First-principles data

1. CdSiO3 (cadmium metasilicate) (space group R-3): HSE06 hybrid DFT theoretical band gap 4.18 eV [measured: CdSiO3 (P21/c): band gap = 5.1 eV (powder, 10 K, synchrotron UV-VUV luminescence excitation edge)]
2. ordered As2Te1.5S1.5 (space group Pc): r2SCAN+rVV10 static permittivity 13.8
3. CdLiSb (space group F-43m): HSE06, of the electrons alone, at long wavelengths birefringence 0.000, refractive index 3.880
4. BePbSiO4 (space group Cc): HSE06 hybrid DFT theoretical band gap 5.40 eV
5. PbTa2O6 (lead metatantalate) (space group P4/m): HSE06 hybrid DFT (remark: without LO-TO splitting) top optical phonon 1002 cm⁻¹
6. CuAs (space group P6_3/mmc): DFT (PBEsol) logarithmic mean energy of the phonons that couple 11.3 meV, London penetration depth without defects 33 nm, coherence length without defects 205 nm, spread of the superconducting gap over the Fermi surface 37 %, product of λ and the phonons' mean square energy 138 meV², depairing current density without defects 45 MA/cm²
7. ordered InTe0.5Se0.5 (space group P3m1), 2D sheet, 2-layer-thick film: SevenNet-0+D3(BJ) (machine-learned potential) cleavage energy 0.36 J/m²
8. Fe2OCl4 (space group C2/m): HSE06 hybrid DFT theoretical least direct gap 2.95 eV, density 2.39 g/cm³
9. YI3 (yttrium iodide) (space group R-3): r2SCAN+rVV10 exfoliation energy 10.7 meV/Å²
10. SnZn2As2 (space group P-3m1): r2SCAN meta-GGA energy of formation -0.11 eV per atom
11. LiEuH3 (space group Pm-3m): r2SCAN meta-GGA largest atomic moment 6.76 μB, magnetisation 1.58 T, size of the spin polarisation at Fermi level 100 %, lead of parallel spins over the best other order 26.1 meV per magnetic atom
12. KAgF3 (potassium trifluoroargentate(II)) (space group Pm-3m): r2SCAN meta-GGA density 4.21 g/cm³, energy above competing phases 6 meV/atom, cohesive energy 3.31 eV/atom, states at Fermi level 0.27 per eV per atom
13. InBPSb (space group R3m), biaxially strained by +3% in the (0001) plane: PET-OMat-S (machine-learned potential) energy relative to the unstrained cell 17.21 meV/atom, mean in-plane stress, positive in tension 3.902 GPa
14. Sr4S3O (space group Pm-3m): DFT (PBE) (remark: doubtful: the cell and its end members may not have kept one structure) energy of mixing from SrO and SrS in the Fm-3m structure 144.3 meV/atom
15. MoNbCN (space group P4/mmm): PET-OMat-S (machine-learned potential) lowest optical phonon at the zone centre (negative if imaginary) -255.6 cm⁻¹
16. BeZrB (space group P-6m2): DFT (PBEsol) energy of formation -0.61 eV per atom
17. diamond cubic tin, ε_biax = +2.4% in the (111) plane, all other strains zero: WC+SOC theoretical band gap 0.00 eV [measured: unstrained Sn (α, Fd-3m): band gap = 0.0 eV (0 K)]
18. B2 cesium chloride, at 3 GPa: PET-OMAD-S (machine-learned potential) (remark: without LO-TO splitting) top optical phonon 129 cm⁻¹ [measured: CsCl (Pm-3m): highest zone-centre phonon = 101 cm⁻¹ (film, far-infrared transmission)]
19. 700 °C-grown GaAs + 45% GaSb alloy (anion share 0.59, Be dopant at 10^19.62 atoms/cm³): r2SCAN (remark: in holes, at the solubility limit) log10 of the doping limit per cm³ 20.55
20. ScTaO4 (scandium tantalate) (space group I-4m2): r2SCAN meta-GGA hole mass (harmonic mean over directions) 1.804 m_e
21. PdSr2O3 (space group Immm): HSE06 hybrid DFT theoretical band gap 2.04 eV
22. Ni3MgSr2N3 (space group Amm2): r2SCAN meta-GGA density 4.82 g/cm³, cohesive energy 4.26 eV/atom
23. Ta3Re3SiB2 (space group P-62m): r2SCAN meta-GGA bulk modulus 306 GPa
24. RuTcSi2 (space group Fm-3m): DFT-LDA reflectance at 58.4 nm by TDDFT 35.0 %, reflectance at 30.4 nm by TDDFT 0.47 %, depth of absorption at 58.4 nm by TDDFT 7.8 nm, depth of absorption at 30.4 nm by TDDFT 24.5 nm